r2SCAN+rVV10 gives amorphous Ta0.56Ti0.37Sc0.07O2.245 (remark: a learned potential made the glass) a harmonic heat capacity (100 K) of 0.152 J/(g K), a harmonic heat capacity (150 K) of 0.231 J/(g K), a harmonic heat capacity (200 K) of 0.292 J/(g K), a harmonic heat capacity (250 K) of 0.339 J/(g K), a harmonic heat capacity (300 K) of 0.375 J/(g K) and a harmonic heat capacity (400 K) of 0.421 J/(g K).

r2SCAN predicts that Ba4LaIr3O12 (space group C2/m) has a shear modulus of 34.4 GPa, a Young's modulus of 93.5 GPa, a Poisson ratio of 0.36, a density of 7.89 g/cm³, a hydrostatic bulk modulus of 110 GPa and a universal anisotropy index of 0.81.

r2SCAN gives La4 O4 S1 Se2 (space group Amm2) a gap slope with pressure of 14.4 meV/GPa, a calculated gap slope with log volume of -1.18 eV, a calculated least direct gap slope with log volume of -1.18 eV and a hydrostatic bulk modulus of 81.8 GPa.

HSE06 gives Pb3P4O13 (space group P-1) a net magnetic moment of 0.00 μB per atom.

HSE06 predicts that the (010) face of ordered InAs0.75P0.25 (space group Pmm2) (InAs-terminated, with InAs and InAs beneath, from the bulk band edges) has a surface ionization energy of 5.23 eV.

r2SCAN gives Ca1 Ga2 Ge1 (space group Pnma) a quadrupole coupling size (Ge) of 23.0 MHz and a highest NQR line (Ge) of 3.73 MHz.

When unstrained Sr3GeO (Pnma) is measured, the volume is 25.73 Å³/atom (diffraction). r2SCAN gives Sr3GeO (space group Pnma) (+1.5% biaxial strain in the (001) plane) a volume of 26.4 Å³ per atom.

r2SCAN, with independent particles predicts that B2 La1 Ru3 (space group P6/mmm) has a film's extinction coefficient k at 365 nm of 2.80 and a film's refractive index n at 365 nm of 3.25.

PET-OMat-S (machine-learned potential) gives As2 Ba1 (space group P2_1/m) a lowest optical phonon at the zone centre (negative if imaginary) of 46.26 cm⁻¹.

r2SCAN gives the LaRu2/In2AsP(110) contact an interface energy of -1.12 J/m².

PBEsol gives Ca1 Cu1 Ga1 La1 (space group F-43m) a formation energy of -0.30 eV per atom.

r2SCAN+rVV10, against HSE06's band edges gives a substitutional Sb impurity at the S site in C2 F4 S2 (space group Pbca) (remark: relaxed again to a volume 10% smaller than its try's) a defect's donor level, below the conduction-band bottom of 3.66 eV, a defect's acceptor level, above the valence-band top of 3.80 eV, a defect's deepest level, from the nearer band edge of 0.90 eV, a peak of the defect's emission of 3.38 eV and a defect's classical barrier to capture of 6.83 eV.

r2SCAN gives a substitutional As impurity at the Sn site in Ir1 Sn2 (space group Fm-3m) (1 in 16) a substitution energy of 0.36 eV.

r2SCAN predicts that Ag2 Mg1 Pt1 (space group P4/mmm) has a resistivity times mean free path along worst axis of 16.8 ×10⁻¹⁶ Ω m².

r2SCAN predicts that Y2Ni2Zn (space group C2/c) has an elastic constant (C11) of 123 GPa, an elastic constant (C12) of 68.2 GPa, an elastic constant (C13) of 71.8 GPa, an elastic constant (C22) of 129 GPa, an elastic constant (C23) of 72.5 GPa and an elastic constant (C33) of 133 GPa.

r2SCAN gives Au1 Ga1 Y2 (space group P4/mmm) a states at the Fermi level per eV per atom of its element (Y 4d) of 0.62, a states at the Fermi level per eV per atom of its element (Au 5d) of 0.084, a states at the Fermi level per eV per atom of its element (Ga 4s) of 0.034 and a states at the Fermi level per eV per atom of its element (Ga 4p) of 0.32.

PBEsol gives ordered Cs0.5K2.5P (space group P3m1) an elastic constant C33 of 30.92 GPa, an elastic constant C44 of 5.18 GPa, a Poisson's ratio (Hill average) of 0.328, a longitudinal speed of sound in a polycrystal of 3.168 km/s, a transverse speed of sound in a polycrystal of 1.602 km/s and an elastic Debye temperature of 162.6 K.

r2SCAN+rVV10 gives Bi1 Ga1 S5 Sr2 (space group Cmc2_1) (at 600 K) a frequency below which heat is carried in 100 nm grains (50%) of 43 cm-1 and a frequency below which heat is carried in 100 nm grains (90%) of 145 cm-1.

r2SCAN predicts that CuScSe2 (space group I-42d) has a lowest optical phonon at the zone centre (negative if imaginary) of 51.09 cm⁻¹.

r2SCAN+rVV10 gives pyrite-type PdAs2(111)/tetragonal AgYTe2(101) (remark: this method failed a lab check: work of separation) a work of separation of 1.17 J/m².

r2SCAN predicts that Ge4 Pd1 Rh3 (space group Pm) has a shear modulus of 74.7 GPa, a Young's modulus of 195 GPa, a Poisson ratio of 0.30, a density of 9.53 g/cm³, a hydrostatic bulk modulus of 163 GPa and a universal anisotropy index of 0.55.

r2SCAN+rVV10 predicts that C1 Pd1 (space group R-3m) has a volume of 10.4 Å³ per atom.

r2SCAN with HSE06 band edges gives a substitutional vanadium impurity at the Cu site in Cu2 Ga2 S3 Te1 (space group C2) a zero phonon line (hole capture at charge -1) of 1.19 eV, a relaxation energy (hole capture at charge -1) of 0.29 eV, a mean phonon energy (hole capture at charge -1) of 25 meV, a classical barrier to nonradiative capture (hole capture at charge -1) of 0.70 eV, an emission peak if radiative (hole capture at charge -1) of 0.90 eV and an emission width at 300 K (hole capture at charge -1) of 0.30 eV.

PBEsol predicts that Fe1 Ga1 Rh1 Zr1 (space group F-43m) (at 3 GPa) has a lowest optical phonon at the zone centre (negative if imaginary) of 198.5 cm⁻¹.

r2SCAN gives As2 O7 Zr1 (space group C2/c) (at 600 K) a lattice thermal conductivity within one 100 nm grain (a) of 2.4 W/(m K), a lattice thermal conductivity within one 100 nm grain (b) of 1.7 W/(m K) and a lattice thermal conductivity within one 100 nm grain (c) of 2.4 W/(m K).

Experimentally, ZnGeAs2 (I-42d) has a band gap of 1.15 eV (chalcopyrite, 300 K). HSE06 gives chalcopyrite ZnGeAs2 (space group I-42d) a calculated smallest direct gap of 1.068 eV.

r2SCAN predicts that Al7 Au4 Sr3 (space group C2/m) has a colour CIELAB (L*) of 84, a colour CIELAB (a*) of -2, a colour CIELAB (b*) of 3 and a colour CIELAB (C*) of 4.

r2SCAN gives Ti3Mo5 (space group P4/mmm) a density of states within about 0.2 eV of the Fermi level of 1.067 states/eV per atom and an energy relative to the Cmmm structure of -51.00 meV/atom.

r2SCAN+rVV10 gives K2 Pa2 Te5 (space group Cmce) a band centre from the valence band top (filled shells, Te 5s) of -11.08 eV, an electrons per atom (filled shells, Te 5p) of 4.5 and a band centre from the valence band top (filled shells, Te 5p) of -2.70 eV.

r2SCAN+rVV10 with HSE06 band edges predicts that cubic Co2MnSi(110) on a tetragonal AgYTe2(100) substrate (remark: this method failed a lab check: a barrier's change between two metals on one substrate) has an electron barrier of 1.13 eV and a hole barrier of 0.30 eV.

HSE06 predicts that Rb3MoO3F3 (space group R3) has a calculated band gap of 5.57 eV.

r2SCAN gives CeMnSi2 (space group Cmcm) a unscreened plasma energy of free electrons of 1.68 eV, a least unscreened plasma energy over polarisations of 1.37 eV, a lowest plasmon of 15.80 eV, a sunlight absorbed by an opaque piece of 47 %, a daylight through a 10 nm film of 24 % and a width of hyperbolic range of 0.00 eV.